Calculated properties

At the r2SCAN level, LiNiO2 (P2/c, #13) shows a density of 4.87 g/cc, a decomposition energy (negative if stable) of 6 meV/atom and an atomisation energy per atom of 4.53 eV/atom. Experiment gives LiNiO2 (R-3m) a density of 4.78 g/cm³.
According to Boltzmann equation in r2SCAN, Th2N2Se (P-3m1) (temperature: 300) has an isotropic average of the lattice thermal conductivity at 300 K at the r2SCAN level of 15.3 W m-1 K-1.
At the r2SCAN level, W2Re2Os2BeB2 (Pbcn) shows a density of 17.99 g/cc, an atomisation energy per atom of 7.27 eV/atom and a N(EF) of 0.40 per eV per atom.
At the r2SCAN level, Nb3O10Pb2Tl (Pmc21, #26) shows a net magnetic moment μ of 0.00 Bohr magnetons per atom.
At the HSE06 level, HgLi2SnTe4 (I-4, #82) shows a calculated minimum direct band gap of 1.77 eV.
According to r2SCAN, Ca2InPd2 (C2/c, #15) has a net magnetic moment μ of 0.00 Bohr magnetons per atom.
At the PBE level, TaW (P4/nmm, #129) shows an electronic density of states near the Fermi level (within about 0.2 eV) of 0.612 states/eV per atom and an average vF of 7.134 10⁵ m/s.
According to PBEsol, the (11-20) face of CuPt-ordered AsIn2Sb (film thickness 8.9 Å) has a calculated band-gap energy of 0.73 eV. When InAs0.50Sb0.50 (alloy, zinc blende, F-43m) is measured, the band gap is 0.11 eV (film, 5 K, magneto-infrared transmission).
According to r2SCAN, RhIrSn (Pnma) has a density of 14.42 g/cc, a decomposition energy (negative if stable) of 158 meV/atom, an atomisation energy per atom of 5.41 eV/atom and a N(EF) of 0.67 per eV per atom.
At the r2SCAN level, TaV (Pm-3m, #221) shows an electronic density of states near the Fermi level (within about 0.2 eV) of 1.624 states/eV per atom, an average vF of 4.411 10⁵ m/s, a Drude plasma energy ħω_p averaged over directions of 8.163 eV and a product of resistivity and electron mean free path, averaged over directions of 3.975 10⁻¹⁶ Ω m².
According to r2SCAN, CMoW (I41md, #109) has an electronic density of states near the Fermi level (within about 0.2 eV) of 0.370 states/eV per atom, a GH of 187.7 GPa, a Young's modulus E in the Hill approximation of 469.7 GPa, a C11 of 677.1 GPa, a C12 of 116.5 GPa and a C13 of 181.1 GPa.
According to r2SCAN, CuRuTi2 (P4/mmm, #123) has an electronic density of states near the Fermi level (within about 0.2 eV) of 0.908 states/eV per atom, an average vF of 2.826 10⁵ m/s, a GH of 70.82 GPa, a Young's modulus E in the Hill approximation of 187.8 GPa, a C11 of 291.2 GPa and a C12 of 139.5 GPa.
At the r2SCAN level, LiSc2Ru (Fm-3m) shows a decomposition energy (negative if stable) of 35 meV/atom and a N(EF) of 0.71 per eV per atom.
According to r2SCAN, CsPd2F5 (Imma) has a ΔEf of -1.88 eV/atom.
At the r2SCAN+rVV10 level, Cl3K2Tl (C2/m, #12) (remark: without LO-TO splitting) shows an ω_max(Γ) of 187 cm⁻¹.
According to r2SCAN+rVV10, Li3NbS4 (Pm-3m) has a volume per atom of 15.4 Å3/atom.
According to PBEsol, w-BN (P63mc) has an elastic-constant Debye temperature TD of 1908 K. Measurements on it find a Debye temperature of 1460 K (w-BN (wurtzite)).
According to r2SCAN, Sr(ClO2)2 (Amm2) (remark: without LO-TO splitting) has an ω_max(Γ) of 862 cm⁻¹.
At the r2SCAN, averaged at 300 K level, Bi2ZnO4 (I222) shows a direction-averaged hole mass of 4.37 m_0.
According to PBE, HfRuNiSi2 (I-4m2) has a ΔEf of -0.71 eV/atom.
At the r2SCAN level, KFe2S3 (Cmcm) shows a B0 of 21 GPa.
At the HSE06 level, AcCl2H (P63/mmc, #194) shows a calculated band-gap energy of 5.85 eV.
According to r2SCAN+rVV10, O7Sr3Zr2 (I4/mmm, #139) has a density of 5.20 g/cc, a decomposition energy (negative if stable) of 41 meV/atom and an atomisation energy per atom of 6.66 eV/atom.
According to rev-vdW-DF2, AsBrGa2Se (Pmn21, #31) has a ΔEf of -0.55 eV/atom.